When ZrO2 (Pca21) is calculated with HSE06, the calculated bandgap energy is 5.50 eV. Experiment gives ZrO2 (phase not stated) a band gap of 5.8 eV.

We ran r2SCAN with HSE06 band edges on a La<sub>Ca</sub> center in WCa<sub>3</sub>O<sub>6</sub> (R-3, #148) (remark: further charges may be stable) and found that its emission linewidth at 300 K for hole capture by the 0 charge state is 0.67 eV.

We ran HSEsol on In<sub>15</sub>Ba<sub>24</sub>SbP<sub>32</sub> (P1, #1) and found that its calculated band-gap energy (incl. SOC) is 1.29 eV and its mass per unit volume is 4.81 g/cm3.

We ran HLE16 on Sr2Pb (Fm-3m) and found that its conduction-band effective mass is 0.16 m0.

When AuNi<sub>2</sub>Pt<sub>3</sub> (P4/mmm, #123) is calculated with EAM (force field) (remark: without LO-TO splitting), the maximum zone-center phonon frequency (no LO-TO splitting) is 236 cm^-1.

We ran r2SCAN with the coupling to phonons on MgNd<sub>2</sub>Ge<sub>2</sub> (P4/mbm, #127) and found that its electronic specific heat coefficient γ calculated with r2SCAN is 5.04 mJ/(mol K²).

We ran LDA on Ca2CdSO6 (R-3) (remark: doubtful: it includes the strain energy of another functional's geometry) and found that its formation energy is -2.24 eV atom⁻¹.

We ran r2SCAN+rVV10 and r2SCAN on InAuTe<sub>2</sub> (I-42m, #121) and found that its C<sub>11</sub> is 36.3 GPa, its C<sub>12</sub> is 32.1 GPa, its C<sub>13</sub> is 10.7 GPa, its C<sub>33</sub> is 33.5 GPa, its C<sub>44</sub> is 4.8 GPa and its C<sub>66</sub> is 35.8 GPa.

We ran r2SCAN on the (110) surface of LuY2O2Se2Br (I4mm) (remark: on (110), next to O and Y) and found that its energy barrier for dissociating gaseous H<sub>2</sub> on the surface (r²SCAN) is 0.057 eV, its E<sub>a</sub>(H<sub>2</sub>* dissociation, r2SCAN) is 0.26 eV, its H<sub>2</sub> dissociation TS energy (r2SCAN) is 0.06 eV and its r2SCAN dissociative adsorption energy of H<sub>2</sub> (adjacent fragments) is -0.66 eV.

We ran r2SCAN on AgBiO2 (R-3m) and found that its cell volume per atom is 18.4 A^3/atom.

When AlPt<sub>2</sub>Ba<sub>5</sub>O<sub>11</sub> (Pnma, #62) is calculated with r2SCAN, the d<sub>NN</sub>(Al–O) is 1.73 angstrom, the d<sub>NN</sub>(Pt–O) is 1.95 angstrom and the d<sub>NN</sub>(Ba–O) is 2.52 angstrom.

When Bi2Sn2Te5 (P-3m1) is calculated with HSE06 + spin-orbit coupling, the thermoelectric power of the undoped crystal at 300 K is 130 uV/K, the thermoelectric power of the undoped crystal at 600 K is 108 uV/K and the thermoelectric power of the undoped crystal at 900 K is 91 uV/K.

When ilmenite-type TaLiO<sub>3</sub> is calculated with r2SCAN + spin-orbit coupling, the spin splitting of the valence band is 0.00 meV, the valence-band spin-splitting coefficient α is 0.00 eV Å, the conduction-band spin splitting is 0.00 meV and the spin-splitting parameter α of the conduction band is 0.00 eV Å.

When body-centered cubic V (+2% biaxial strain in the (111) plane, other dimensions held) is calculated with MEAM (force field), the E<sub>strain</sub> is 11.39 meV atom⁻¹ and the average in-plane stress (tensile positive) is 6.262 GPa.

When Bi<sub>2</sub>In<sub>2</sub>Ba (P6<sub>3</sub>/mmc, #194) is calculated with r2SCAN+rVV10, the R(450 nm) is 54 %, the R(550 nm) is 50 %, the R(633 nm) is 47 % and the R(650 nm) is 46 %.

When the Co<sub>8</sub>Mn(110) surface (I4/mmm, #139) is calculated with r2SCAN, the surface energy per unit area is 2.33 J m⁻².

We ran HSE06 + spin-orbit coupling on electrons in HgZn2Te3 (Cc) and found that its Seebeck coefficient (1e+18 cm⁻³ doping, 600 K) is -278 uV/K and its Seebeck coefficient (1e+19 cm⁻³ doping, 600 K) is -113 uV/K.

We ran CCSD(T) embedded in RPA+ on C<sub>i</sub> diffusion in zinc-blende BN (2+ charge state) (remark: this method missed its lab check) and found that its E<sub>m</sub> (3D) is 1.50 eV.

When Si<sub>0.55</sub>Y<sub>0.36</sub>Mg<sub>0.09</sub>O<sub>1.73</sub> glass is calculated with r2SCAN+rVV10 (remark: a learned potential made the glass), the average Z*(Mg) is 2.06 e, the average Z*(O) is -1.88 e, the average Z*(Si) is 3.19 e and the average Z*(Y) is 3.67 e.

We ran PBEsol on AgSnSb (P3m1) and found that its lowest zone-center optical phonon frequency (negative if imaginary) is 89.62 cm^-1.

We ran r2SCAN on the TaHf<sub>3</sub>N<sub>2</sub>(101) surface (Cmcm, #63) and found that its work function is 4.04 eV.

When L10 PtFe (P4/mmm, #123) is calculated with r2SCAN, the absorption cross section per unit volume of a small sphere in water from 400 to 700 nm is 12 μm²/μm³ and the absorption cross section per unit volume of a small sphere in water from 700 to 1350 nm is 6.0 μm²/μm³.

When Ta4Fe4Si7 (I4/mmm) is calculated with r2SCAN, the one-dimensional rms displacement of Ta atoms at 0 K is 0.028 angstrom, the one-dimensional rms displacement of Fe atoms at 0 K is 0.036 angstrom and the one-dimensional rms displacement of Si atoms at 0 K is 0.045 angstrom.

We ran r2SCAN+rVV10 on BiBaAs (P2<sub>1</sub>/m, #11) and found that its shear modulus μ is 18.1 GPa, its elastic modulus (E) is 46.2 GPa, its negative ratio of transverse to axial strain is 0.28, its mass per unit volume is 6.92 g/cm3, its incompressibility K is 33.7 GPa and its A^U is 0.85.

When Ni<sub>3</sub>Co (R-3m, #166) is calculated with r2SCAN, the DOS near E<sub>F</sub> (about ±0.4 eV) is 1.022 states/eV per atom, the spin polarization around the Fermi energy is -72.97 % and the largest on-site spin moment is 1.944 μB. Experiment gives Ni3Co (alloy, Fm-3m) an ordered moment of 1.9 μB (for Co, neutron diffuse scattering).

When Np<sub>2</sub>NaF<sub>8</sub> (C2/m, #12) is calculated with r2SCAN+U, the formation energy is -3.88 eV atom⁻¹.

We ran HSE06 on a F<sub>O</sub> center in AlTlSiO<sub>4</sub> (Pnma, #62) (site 4c at 0.01 0.25 0.56) and found that its (0/+1) charge transition level above the VBM is 4.78 eV and its (0/+1) charge transition level below the CBM is 0.04 eV.

We ran r2SCAN on Ga<sub>9</sub>Au<sub>2</sub>Sr<sub>3</sub> (Immm, #71) and found that its absorption cross section per unit volume of a small sphere in water from 400 to 700 nm is 13 μm²/μm³ and its absorption cross section per unit volume of a small sphere in water from 700 to 1350 nm is 4.1 μm²/μm³.

When Pd<sub>2</sub>MgSr<sub>2</sub> (Fdd2, #43) is calculated with r2SCAN, the Sr 4d PDOS at E<sub>F</sub> (states/eV/Sr atom) is 0.45 and the Pd 4d PDOS at E<sub>F</sub> (states/eV/Pd atom) is 0.11.

We ran r2SCAN on Cu<sub>2</sub>Pt<sub>5</sub>W (I4/mmm, #139) and found that its EFG V<sub>zz</sub> (W) is -2.70 ×10²¹ V/m², its asymmetry parameter of the electric field gradient at W is 0.00, its EFG V<sub>zz</sub> (Cu) is 0.04 ×10²¹ V/m² and its asymmetry parameter of the electric field gradient at Cu is 0.00.

When GaPt<sub>2</sub>TiSr (I-4m2, #119) (-1.5% biaxial strain in the (001) plane, other dimensions held) is calculated with r2SCAN-L, the DOS near E<sub>F</sub> (about ±0.2 eV) is 0.983 states/eV per atom, the E<sub>strain</sub> is 7.251 meV atom⁻¹ and the average in-plane stress (tensile positive) is -3.400 GPa.

When Ba<sub>0.4</sub>Al<sub>0.35</sub>Hf<sub>0.25</sub>O<sub>1.425</sub> glass is calculated with r2SCAN (remark: a learned potential made the glass), the DC dielectric constant is 12.840.